First-principles data

At the PBEsol level, Ta2O3F3 in I213 shows a shear modulus G of 65 GPa and a Young's modulus of elasticity of 168 GPa.
At the HSE06 level, a defect pair of the O self-interstitial and Ga substituting for Al (Oᵢ–Ga_Al) in alpha-Al₂O₃ (remark: the host may rearrange around Ga_Al–O_i(+2)) shows a binding energy E_b (Ga_Al⁺ + Oᵢ⁺ ⇌ (Ga_Al-Oᵢ)²⁺, positive means attraction) of 0.15 eV.
According to r2SCAN, NaBi(SO₄)₂ in P2₁/m has a sodium electric field gradient (V_zz) of -0.62 ×10²¹ V/m², an EFG asymmetry (Na) of 0.58, a magnitude of C_Q(Na) of 1.55 MHz, a highest zero-field quadrupole resonance frequency of the Na nuclei of 0.816 MHz, a bismuth electric field gradient (V_zz) of 9.55 ×10²¹ V/m² and an EFG asymmetry (Bi) of 0.97.
According to SevenNet-0 (machine-learned potential), CoPd₅ in P-6m2 has an average volume per atom of 15 Å³/atom.
At the r2SCAN level, DyPt₈P₂ in C2/m shows an average volume per atom of 16 Å³/atom.
At the r2SCAN level, Ni₃Cu₂Zn₄ in C2/m shows a Ni–Zn nearest-neighbor distance of 2.45 angstrom and a Cu–Zn nearest-neighbor distance of 2.50 angstrom.
According to r²SCAN+rVV10, C₁₁H₁₄N₂OS in P-1 has a stiffness coefficient c11 of 17.9 GPa, a stiffness coefficient c12 of 6.0 GPa, a stiffness coefficient c13 of 8.8 GPa, a stiffness coefficient c22 of 24.2 GPa, a stiffness coefficient c23 of 9.3 GPa and a stiffness coefficient c33 of 19.5 GPa.
At the r²SCAN+SOC level, a neutral Ag antisite on the Au site (Ag_Au) (site 2 of 2) in Au₂Ag in Pnma (24-atom cell, Au-rich) (remark: doubtful: it includes the strain energy of another functional's geometry) shows an E_form of 0.1 eV.
At the r2SCAN level, NbFeGe in P-62m shows a maximum local moment m_max of 2.47 Bohr magnetons, a spontaneous magnetization of 0.00 T, an abs(P(E_F)) of 0.00 % and a magnetic energy difference ΔE = E_other − E_FM (lowest-energy other order) of -141 meV per magnetic atom.
According to HSE06 with spin–orbit coupling, Cu₂BeSiSe₄ in I-42m has an intrinsic σ/τ along the a axis at 900 K of 0.00031 ×10¹⁸ per Ω m s and a conductivity-to-relaxation-time ratio (undoped, c direction, 900 K) of 0.00018 ×10¹⁸ per Ω m s.
According to r2SCAN, La₅Pd in Cmmm has a compression modulus of 29 GPa.
At the r2SCAN level, Cs₂PtC₂ in P-3m1 (at 300 K) shows a 50% quantile of the κ_L-weighted phonon frequency distribution for a 100 nm grain size of 120 cm^-1 and a 90% quantile of the κ_L-weighted phonon frequency distribution for a 100 nm grain size of 434 cm^-1.
At the HSE06 with spin–orbit coupling level, the In₀.₈₇₅Al₀.₁₂₅As₀.₀₆₂₅P₀.₉₃₇₅–InP heterointerface grown on InP(001) shows a band offset CBM(InP) − CBM(In₀.₈₇₅Al₀.₁₂₅As₀.₀₆₂₅P₀.₉₃₇₅) of -0.136 eV, a band offset VBM(In₀.₈₇₅Al₀.₁₂₅As₀.₀₆₂₅P₀.₉₃₇₅) − VBM(InP) of 0.006 eV, a calculated energy gap of In₀.₈₇₅Al₀.₁₂₅As₀.₀₆₂₅P₀.₉₃₇₅ of 1.514 eV and a calculated energy gap of InP of 1.384 eV.
At the r²SCAN+D3(BJ) level, dimorphite (As₄S₃) in Pnma (at 2 GPa) shows a directionally averaged hole effective mass (harmonic mean) of 0.554 m0.
At the rev-vdW-DF2 level, BiS₂ in C2/m (-1.6% uniaxial strain along [001]) shows a calculated energy gap of 0.9 eV. Experimentally, unstrained BiS2 (C2/m) has an optical gap of 1.1 eV (at an unstated temperature, by UV-Vis-NIR spectroscopy).
According to r²SCAN+rVV10 and r²SCAN, C8H11NO7 in P-1 has an electron Fröhlich coupling constant of 6.03, a Fröhlich coupling constant α for holes of 7.07 and a ⟨ħω_LO⟩ of 64 meV.
At the HSE06 with spin–orbit coupling level, holes in CdZnSe₂ in I-42d shows a Seebeck coefficient α for a doping density of 1e+18/cm³ at 300 K of 497 μV/K, a Seebeck coefficient α for a doping density of 1e+19/cm³ at 300 K of 303 μV/K, a Seebeck coefficient α for a doping density of 1e+20/cm³ at 300 K of 131 μV/K and a Seebeck coefficient α for a doping density of 1e+21/cm³ at 300 K of 44 μV/K.
According to SG4, Cd₂GeO₄ in I-42d has an average volume per atom of 14 Å³/atom. As measured, Cd2GeO4 (Pnma) has a volume of 13.54 Å³/atom (diffraction).
According to r2SCAN, CaLa₃Co in Pm-3m has a lightness in the CIE L*a*b* color space of 80, a redness (a*) of -5, a CIE b* of 1 and a CIELAB chroma of 5.
At the HSE06 level, the (110) surface of BaAsF in Cmcm (8.5 Å film) (remark: doubtful) shows an average DOS within approximately ±0.2 eV of the Fermi level of 0.226 states/eV per atom.
According to r2SCAN, La₆PtAg₅ in Cmmm has a reflectance at 450 nm of 47 %, a reflectance at 550 nm of 54 %, a reflectance at 633 nm of 49 % and a reflectance at 650 nm of 49 %.
At the r²SCAN+rVV10 level, I41md NbAs(103) on I4/mmm Bi2O2Te(101) shows a shortest interatomic distance across the interface of 2.78 angstrom.
According to r2SCAN, PbAl2SiO6 in C2/c has an energy above the convex hull of 55 meV per atom, a cohesive energy of 5.96 eV atom⁻¹, a mass density of 4.67 g/cm3 and a formation energy per atom including spin-orbit coupling of -2.755 eV atom⁻¹.
At the r²SCAN+D3(BJ) level, Hf₃VS₂Se₆ in P3m1 shows an average volume per atom of 23 Å³/atom.
According to r2SCAN, Hf₂MnCu in P4/mmm has a reflectance at 450 nm of 40 %, a reflectance at 550 nm of 49 %, a reflectance at 633 nm of 47 % and a reflectance at 650 nm of 47 %.
At the r²SCAN+rVV10 shifted to the HSE06 gap level, Ca₃TeS₂ in P-3m1 shows a calculated absorption edge offset above E_g of 0.94 eV, a lowest photon energy with direct absorption coefficient α_dir ≥ 10 μm⁻¹ of 3.84 eV, a direct absorption coefficient at 589 nm of 0.00 per μm and an ideal PCE at 0.5 μm absorber thickness (direct transitions only) of 3.3 %.
At the HSE06 with spin–orbit coupling level, the Si₀.₅₃₁₂₅Ge₀.₃₇₅Sn₀.₀₉₃₇₅–Ge heterointerface grown on Ge(110) shows a band offset CBM(Ge) − CBM(Si₀.₅₃₁₂₅Ge₀.₃₇₅Sn₀.₀₉₃₇₅) of 0.156 eV, a band offset VBM(Si₀.₅₃₁₂₅Ge₀.₃₇₅Sn₀.₀₉₃₇₅) − VBM(Ge) of -0.275 eV, a calculated energy gap of Si₀.₅₃₁₂₅Ge₀.₃₇₅Sn₀.₀₉₃₇₅ of 0.835 eV and a calculated energy gap of Ge of 0.716 eV.
According to r²SCAN with HSE06 band edges, a H interstitial (Hᵢ) in Bi₄Cu₄S₉ in Pnma (in the growth that favours it most) has an E_f(q = +1, E_F = E_VBM) of 0.29 eV and an E_f(q = -1, E_F = E_VBM) of 2.93 eV.
At the r2SCAN level, the (103) surface of NiPd2Zn3 in P4/mmm (ending in NiPd2Zn3 over NiPd2Zn3) shows an out-of-plane displacement of outer zinc atoms (positive away from the slab centre) of 0.08 angstrom, an out-of-plane displacement of outer palladium atoms (positive away from the slab centre) of -0.07 angstrom and an out-of-plane displacement of outer nickel atoms (positive away from the slab centre) of -0.24 angstrom.
According to r2SCAN, ZrGa in I4₁/amd has a net magnetization of 0.0 μ_B/atom.
At the r²SCAN with spin–orbit coupling level, holes in hexagonal BiPO₄ in P3₁21 shows a Seebeck coefficient α for a doping density of 1e+18/cm³ at 600 K of 794 μV/K, a Seebeck coefficient α for a doping density of 1e+19/cm³ at 600 K of 595 μV/K, a Seebeck coefficient α for a doping density of 1e+20/cm³ at 600 K of 397 μV/K and a Seebeck coefficient α for a doping density of 1e+21/cm³ at 600 K of 205 μV/K.
According to PBEsol, Ca₂MoSeO₈ in I-4 has an aggregate shear-wave velocity V_S of 3.061 km/s and a Debye temperature Θ_D from the average sound velocity of 438.1 K.